r²SCAN predicts that tetragonal Rb₃MnH₅ [I4/mcm] (remark: without LO-TO splitting) has a maximum zone-center phonon frequency (no LO-TO splitting) of 1398 cm⁻¹. MACE-MPA-0 (machine-learned potential) predicts that hexagonal gallium suboxide (Ga₂O) [P6₃mc] (remark: without LO-TO splitting) has a maximum zone-center phonon frequency (no LO-TO splitting) of 455 cm⁻¹. r²SCAN gives tetragonal AgZn₂F₆ [P4₂/mnm] (remark: has imaginary modes; without LO-TO splitting) a maximum zone-center phonon frequency (no LO-TO splitting) of 507 cm⁻¹. Experimentally, Co2GeO4 (cubic normal spinel, Fd-3m) has a highest zone-centre phonon of 760 cm⁻¹ (ceramic, 300 K, micro-Raman). r2SCAN+U gives rhombohedral cobalt orthogermanate (Co₂GeO₄) [R3̄m] (remark: without LO-TO splitting) a maximum zone-center phonon frequency (no LO-TO splitting) of 745 cm⁻¹. As measured, unstrained HfO2 (P21/c) has a highest zone-centre phonon of 773 cm⁻¹ (Raman scattering). GGA-PBEsol gives HfO2 [Pca21] (-2% biaxial strain in the (100) plane) (remark: without LO-TO splitting) a maximum zone-center phonon frequency (no LO-TO splitting) of 747 cm⁻¹. rVV10 gives monoclinic C₄H₃BrN₂ [P2₁/c] (remark: without LO-TO splitting) a maximum zone-center phonon frequency (no LO-TO splitting) of 3085 cm⁻¹. optB88-vdW gives tetragonal tungsten digermanide (WGe₂) [I4/mmm] (uniaxial strain ∥ [110]: -0.5%) (remark: without LO-TO splitting) a maximum zone-center phonon frequency (no LO-TO splitting) of 250 cm⁻¹. r²SCAN gives monoclinic Ba₂MgCdZn₂Se₆ [C2/m] (+0.8% (010) biaxial strain) (remark: without LO-TO splitting) a maximum zone-center phonon frequency (no LO-TO splitting) of 239 cm⁻¹. r²SCAN predicts that Cd8Se5Te3 [P3m1] (remark: without LO-TO splitting) has a maximum zone-center phonon frequency (no LO-TO splitting) of 195 cm⁻¹. rVV10 predicts that CdSiS3 [R-3] (on the lattice of ZnSiS3) (remark: without LO-TO splitting) has a maximum zone-center phonon frequency (no LO-TO splitting) of 451 cm⁻¹. PET-OMAD-S (machine-learned potential) predicts that rhombohedral Cd₇STe₆ [R3m] (remark: without LO-TO splitting) has a maximum zone-center phonon frequency (no LO-TO splitting) of 264 cm⁻¹. r2SCAN+U gives trigonal KAg₂FeV₂O₈ [P3̄] (remark: without LO-TO splitting) a maximum zone-center phonon frequency (no LO-TO splitting) of 934 cm⁻¹. r²SCAN predicts that rhombohedral lanthanum selenate (La₂(SeO₄)₃) [R3̄c] (remark: without LO-TO splitting) has a maximum zone-center phonon frequency (no LO-TO splitting) of 971 cm⁻¹. GFN1-xTB (tight binding) gives monoclinic ZrW₂S₅Se [Cm] (pressure: 3 GPa) (remark: doubtful: it relaxed to a cell whose proportions differ from the given one's by over 8%; without LO-TO splitting) a maximum zone-center phonon frequency (no LO-TO splitting) of 425 cm⁻¹. HSE predicts that Ag4PbBi [F-43m] (remark: without LO-TO splitting) has a maximum zone-center phonon frequency (no LO-TO splitting) of 192 cm⁻¹. DFT-LDA predicts that rhombohedral LiAuH₂ [R3̄m] (uniaxial strain ∥ [112̄0]: -1%) (remark: without LO-TO splitting) has a maximum zone-center phonon frequency (no LO-TO splitting) of 2011 cm⁻¹. MACE-MPA-0 (machine-learned potential) gives trigonal Ce₂AgAuSi₂ [P3m1] (remark: without LO-TO splitting) a maximum zone-center phonon frequency (no LO-TO splitting) of 274 cm⁻¹. GGA-PBEsol predicts that trigonal MgBeSbH [P3m1] (remark: without LO-TO splitting) has a maximum zone-center phonon frequency (no LO-TO splitting) of 1625 cm⁻¹. Stillinger-Weber (force field) predicts that trigonal Cd₃ZnS₃Te [P3m1] (+1.5% (0001) biaxial strain) (remark: without LO-TO splitting) has a maximum zone-center phonon frequency (no LO-TO splitting) of 442 cm⁻¹. r²SCAN gives Al2CO [I-42d] (remark: without LO-TO splitting) a maximum zone-center phonon frequency (no LO-TO splitting) of 827 cm⁻¹. r²SCAN gives monoclinic Hf₂TiNi₂Pd₂As₄ [Pm] (remark: without LO-TO splitting) a maximum zone-center phonon frequency (no LO-TO splitting) of 302 cm⁻¹. r2SCAN+U gives CaVSiO5 [C2/c] (remark: has imaginary modes; without LO-TO splitting) a maximum zone-center phonon frequency (no LO-TO splitting) of 982 cm⁻¹. HSE predicts that Fr2ZnF4 [I4/mmm] (remark: without LO-TO splitting) has a maximum zone-center phonon frequency (no LO-TO splitting) of 396 cm⁻¹. PET-OMAD-S (machine-learned potential) gives hexagonal Ru₃Pd₃Ge₂Si [P6̄] (remark: without LO-TO splitting) a maximum zone-center phonon frequency (no LO-TO splitting) of 354 cm⁻¹.